Simulation summary

LiNbO3-type MgTiO3 in R3c
functional: r2SCAN+U
shear modulus of elasticity: 93 GPa
Young's modulus E: 238 GPa

GeSiO₄ in No. 82
functional: r2SCAN meta-GGA
shear modulus of elasticity: 25.2 GPa
Young's modulus E: 58.2 GPa
lateral contraction ratio ν: 0.16
mass density: 2.98 g/cc
bulk modulus: 26.6 GPa
elastic anisotropy (universal index): 0.83

RbCuCl3 in C2/c
functional: r2SCAN meta-GGA
shear modulus of elasticity: 7.5 GPa
Young's modulus E: 19.3 GPa
lateral contraction ratio ν: 0.29
mass density: 3.27 g/cc
bulk modulus: 15.4 GPa
elastic anisotropy (universal index): 1.6

Ni2RhS4 in Imma
functional: r2SCAN meta-GGA
shear modulus of elasticity: 48 GPa
Young's modulus E: 123 GPa

La₂AlTe in No. 63
functional: r2SCAN+rVV10
shear modulus of elasticity: 29.8 GPa
Young's modulus E: 75.7 GPa
lateral contraction ratio ν: 0.27
mass density: 5.60 g/cc
bulk modulus: 54.7 GPa
elastic anisotropy (universal index): 1.4

HfSe in No. 187
functional: r2SCAN meta-GGA
shear modulus of elasticity: 83 GPa
Young's modulus E: 206 GPa

Gd2S3-type Sc₂O₃
functional: r2SCAN meta-GGA
shear modulus of elasticity: 82 GPa
Young's modulus E: 213 GPa
measured: Sc2O3 (Ia-3): shear modulus 90.52 GPa (sonic resonance); Sc2O3 (cubic, Ia-3): Young's modulus 200 GPa

yavapaiite-type BaGe(PO4)2 in C2/m
functional: r2SCAN meta-GGA
shear modulus of elasticity: 54.1 GPa
Young's modulus E: 133 GPa
lateral contraction ratio ν: 0.23
mass density: 4.24 g/cc
bulk modulus: 70.4 GPa
elastic anisotropy (universal index): 0.86